First-principles data

r2SCAN+U predicts that LuPuO4 in P4/mmm, tetragonal has a ⟨q_Bader⟩(Lu) of 2.25 e, a ⟨q_Bader⟩(Pu) of 2.64 e and a ⟨q_Bader⟩(O) of -1.22 e.

r²SCAN gives RhAuSb4 in P21/c, monoclinic a volume-normalized absorption cross section of a small nanosphere in water (400–700 nm) of 9.8 μm²/μm³ and a volume-normalized absorption cross section of a small nanosphere in water (700–1350 nm) of 2.5 μm²/μm³.

r2SCAN+U gives MnGaAlO4 in Cmcm, orthorhombic (temp. 600 K) a median group velocity vg of the heat carriers in the most thermally resistive direction of 2.5 km s⁻¹ and a τ_median of heat carriers along the axis of smallest κ of 5.3 ps.

GGA-PBEsol predicts that TiPd3 in I4/mmm, tetragonal has a ΔHf of -0.63 eV per atom. Experiment gives TiPd3 (P63/mmc) a formation enthalpy of -260 kJ/mol.

r²SCAN gives Ti4GaC3(10-11) surface in P63/mmc, hexagonal a specific surface energy of 2.32 J m-2.

GGA-PBEsol predicts that Sr2NiWO6 in I4/m (+2% uniaxial strain along [001], other dimensions held) has a largest single-site spin moment (m_max) of 1.569 Bohr magnetons, a strain energy Es of 3.300 meV/atom and a tension-positive uniaxial stress of 4.623 GPa. Experimentally, Sr2NiWO6 (I4/m) has an ordered moment of 1.9 μB (for Ni, give or take 0.2, at 1.5 K, by neutron diffraction, on a powder).

r²SCAN gives Sc9Ti11Si12 in P-62m, hexagonal a density ρ of 3.85 g/cm³, an energy relative to competing phases of 20 meV/atom, a crystal binding energy relative to isolated atoms of 5.28 eV per atom and a DOS(EF) of 0.46 per eV per atom.

r2SCAN+rVV10 gives zirconium triselenide (ZrSe3) in P21/m, monoclinic a calculated monolayer band gap of 0.85 eV and a calculated minimum vertical band gap of the free-standing layer of 1.01 eV.

HSE12s gives Y3Sc2In2N7 in R3m a calculated largest Eg near the Fermi energy of 1.988 eV and a calculated HOMO-LUMO gap of 1.988 eV.

r²SCAN predicts that B2NP in P-4m2, tetragonal (-2% isotropic strain within the (001) plane) has a wavenumber of the lowest-lying optical phonon at the Brillouin zone centre (negative if imaginary) of 431.9 cm^-1, a directionally averaged lattice thermal conductivity κL at room temperature of 156.8 W/m-K, a lattice thermal conductivity perpendicular to the c axis at room temperature of 157.1 W/m-K, a κph ∥ c at room temperature of 156.1 W/m-K and a directionally averaged lattice thermal conductivity at room temperature without isotope scattering of 168.2 W/m-K.

r²SCAN predicts that Sr2RhCu2 in Immm has a Vzz at the Cu nucleus of 5.89 ×10²¹ V/m², an EFG asymmetry parameter η at the Cu site of 0.01, a magnitude of CQ(Cu) of 31.3 MHz and a position of the highest-frequency peak in the copper NQR spectrum of 15.7 MHz.

r2SCAN with HSE06 band edges gives sulfur substituting for oxygen (S_O) in γ-tungstia (crystallographic site 4e at (0.22, 0.04, 0.51), synthesis conditions most favoring the defect) (remark: further charges may be stable) a charge-state +4 formation energy (EF at the VB maximum) of -7.58 eV, a charge-state +3 formation energy (EF at the VB maximum) of -4.88 eV and a charge-state +2 formation energy (EF at the VB maximum) of -2.78 eV.